Compound	Symmetry	Functional	Result	measured
calcite-type iron borate	-	LDA	Fe spin moment 0.78 μB	ordered moment = 4.7 μB (for Fe, 77 K)
kagome iron germanide	-	r²SCAN	Fe spin moment 2.35 μB	ordered moment = 1.5 μB (B35-type hexagonal kagome (CoSn type), single crystal, for Fe, neutron scattering)
spinel iron chromium sulfide	-	vdW-DF2	Fe spin moment 3.06 μB; Cr spin moment 2.65 μB	ordered moment = 4.2 μB (for Fe, at 4.2 K, by neutron diffraction, on a powder), ordered moment = 2.64 μB (for Cr, at 4 K, by neutron diffraction, on a powder)
gillespite I (BaFeSi<sub>4</sub>O<sub>10</sub>)	-	r²SCAN+U	Fe spin moment 3.45 μB	-
LiFePO4	Pnma	MS2	Fe spin moment 3.34 μB	ordered moment = 4.09 μB (for Fe)